Computed values

Formula	Space group	Case	Method	Result	experiment
antifluorite Be2C	-	P = 5 GPa	DFT (PBEsol)	lowest Γ-point phonon frequency excluding acoustic modes (imaginary reported as negative) 685.6 1/cm; mean phonon thermal conductivity κ_ph at a temperature of 300 K 128.1 W m-1 K-1; Tr(κ_L)/3 at 300 K with zero isotopic mass variance 130.1 W m-1 K-1	Be2C (cubic, Fm-3m) at ambient pressure: thermal conductivity 21 W/(m K) (293 K)
hcp Sc	P63/mmc	uniaxial strain ∥ [0001]: -1.5%	DFT (PBEsol)	lowest Γ-point phonon frequency excluding acoustic modes (imaginary reported as negative) 141.5 1/cm; phonon-limited basal-plane resistivity at 300 K 58.48 μΩ·cm; phonon-limited resistivity along the c axis at 300 K 22.43 μΩ·cm; electron-phonon coupling constant λ 0.486; electron mean free path (EMFP) at 300 K 2.449 nm	unstrained Sc (P63/mmc): resistivity 70.9 μΩ cm (in the basal plane, 295 K, handbook value); unstrained Sc (hcp, P63/mmc): resistivity 30 μΩ cm (along c, 298 K)
half-Heusler TiCoSb	F-43m	-	DFT (PBE)	lowest Γ-point phonon frequency excluding acoustic modes (imaginary reported as negative) 227.4 1/cm; direction-averaged optical dielectric constant 20.39; polarization-averaged long-wavelength refractive index 4.516; double refraction (n_e − n_o) 0.000	-
ZnCdTe2	P-4m2	-	DFT (PBEsol)	lowest Γ-point phonon frequency excluding acoustic modes (imaginary reported as negative) 44.55 1/cm	-
NbMo2CN2	P-6m2	-	r2SCAN meta-GGA	lowest Γ-point phonon frequency excluding acoustic modes (imaginary reported as negative) 170.6 1/cm; phonon-limited basal-plane resistivity at 300 K 14.47 μΩ·cm; phonon-limited resistivity along the c axis at 300 K 17.23 μΩ·cm; electron-phonon coupling constant λ 0.274; electron mean free path (EMFP) at 300 K 10.98 nm	-
TiNb2C3	P-3m1	-	r2SCAN meta-GGA	lowest Γ-point phonon frequency excluding acoustic modes (imaginary reported as negative) 121.9 1/cm	-
chalcopyrite-type LiPN2	-	P = 10 GPa	DFT (PBEsol)	lowest Γ-point phonon frequency excluding acoustic modes (imaginary reported as negative) 362.3 1/cm; mean phonon thermal conductivity κ_ph at a temperature of 300 K 62.52 W m-1 K-1; basal-plane (⊥ c) lattice thermal conductivity at T = 300 K 59.19 W m-1 K-1; c-axis component of the lattice thermal conductivity tensor at 300 K 69.17 W m-1 K-1; Tr(κ_L)/3 at 300 K with zero isotopic mass variance 65.49 W m-1 K-1	-
BaHgO2	R-3m	-	DFT (PBEsol)	lowest Γ-point phonon frequency excluding acoustic modes (imaginary reported as negative) 78.04 1/cm	-
Hf2Pd	I4/mmm	ε_biax = +1% in the (001) plane	SevenNet-0 (machine-learned potential)	lowest Γ-point phonon frequency excluding acoustic modes (imaginary reported as negative) 77.68 1/cm	-
HgZn2SSe2	I-4m2	-	DFT (PBE)	lowest Γ-point phonon frequency excluding acoustic modes (imaginary reported as negative) 29.87 1/cm	-
MgZnSe2	P3m1	-	DFT-LDA	lowest Γ-point phonon frequency excluding acoustic modes (imaginary reported as negative) 51.08 1/cm	-
SiC	P-6m2	ε_biax = -0.5% in the (0001) plane	rev-vdW-DF2	lowest Γ-point phonon frequency excluding acoustic modes (imaginary reported as negative) 66.25 1/cm	-
2H-SnS2	P-3m1	P = 3 GPa	PBE+D3(BJ)	lowest Γ-point phonon frequency excluding acoustic modes (imaginary reported as negative) 211.7 1/cm	-
half-Heusler LuNiSb	F-43m	-	DFT-LDA	lowest Γ-point phonon frequency excluding acoustic modes (imaginary reported as negative) 167.1 1/cm	-
wurtzite MgTe	-	-	DFT (PBEsol)	lowest Γ-point phonon frequency excluding acoustic modes (imaginary reported as negative) 36.35 1/cm; mean phonon thermal conductivity κ_ph at a temperature of 300 K 8.501 W m-1 K-1; basal-plane (⊥ c) lattice thermal conductivity at T = 300 K 7.991 W m-1 K-1; c-axis component of the lattice thermal conductivity tensor at 300 K 9.523 W m-1 K-1; Tr(κ_L)/3 at 300 K with zero isotopic mass variance 8.739 W m-1 K-1	-
NaNO2	Imm2	+1% biaxial strain in the (010) plane	DFT (PBEsol)	lowest Γ-point phonon frequency excluding acoustic modes (imaginary reported as negative) 126.6 1/cm	-
rutile SnO2	P42/mnm	-1% uniaxial strain along [001]	rigid-ion Morse (force field)	lowest Γ-point phonon frequency excluding acoustic modes (imaginary reported as negative) 170.6 1/cm	-
AlPO4	I-4	P = 8 GPa	DFT (PBEsol)	lowest Γ-point phonon frequency excluding acoustic modes (imaginary reported as negative) 192.4 1/cm; mean phonon thermal conductivity κ_ph at a temperature of 300 K 12.55 W m-1 K-1; basal-plane (⊥ c) lattice thermal conductivity at T = 300 K 11.62 W m-1 K-1; c-axis component of the lattice thermal conductivity tensor at 300 K 14.40 W m-1 K-1; Tr(κ_L)/3 at 300 K with zero isotopic mass variance 12.56 W m-1 K-1	-
HfZrC2	R-3m	-	DFT (PBEsol)	lowest Γ-point phonon frequency excluding acoustic modes (imaginary reported as negative) 165.5 1/cm; phonon-limited basal-plane resistivity at 300 K 15.41 μΩ·cm; phonon-limited resistivity along the c axis at 300 K 15.14 μΩ·cm; electron-phonon coupling constant λ 0.176; electron mean free path (EMFP) at 300 K 22.55 nm	-
white tin (Sn)	-	P = 2 GPa	GFN1-xTB (tight binding)	lowest Γ-point phonon frequency excluding acoustic modes (imaginary reported as negative) -53.62 1/cm	-
TaRuGe	P4/nmm	-	r2SCAN meta-GGA	lowest Γ-point phonon frequency excluding acoustic modes (imaginary reported as negative) 95.87 1/cm	-
Ti3NbCN3	P4mm	-	DFT (PBEsol)	lowest Γ-point phonon frequency excluding acoustic modes (imaginary reported as negative) 160.8 1/cm	-
Rb6PbO5	I4mm	-	MACE-MPA-0 (machine-learned potential)	lowest Γ-point phonon frequency excluding acoustic modes (imaginary reported as negative) 30.20 1/cm	-
α-B	-	ε_biax = -1.6% in the (10-10) plane	DFT (PBEsol)	lowest Γ-point phonon frequency excluding acoustic modes (imaginary reported as negative) 487.8 1/cm; mean phonon thermal conductivity κ_ph at a temperature of 300 K 122.3 W m-1 K-1; basal-plane (⊥ c) lattice thermal conductivity at T = 300 K 96.17 W m-1 K-1; c-axis component of the lattice thermal conductivity tensor at 300 K 174.6 W m-1 K-1; Tr(κ_L)/3 at 300 K with zero isotopic mass variance 143.5 W m-1 K-1	unstrained B (phase not stated): thermal conductivity 28 W/(m K) (polycrystal, 300 K), thermal conductivity 27 W/(m K) (crystalline); unstrained B (rhombic): thermal conductivity 27.4 W/(m K) (298 K)